Q: What unit-cell volume has been measured for KClO4 (cubic KClO4 type, F-43m, 24 atoms per cell, form stable above 295 C)?
A: 416.8 Å³.

Q: What unit-cell volume has been measured for Li3In2 (R-3m, hexagonal axes, Z = 3, diffraction)?
A: 287.8 Å³.

Q: What unit-cell volume has been measured for In2TeO6 (hexagonal, P321, Z = 3)?
A: 329.5 Å³.

Q: What unit-cell volume has been measured for Ag2Te (α, cubic, Fm-3m, Z = 4)?
A: 283.9 Å³.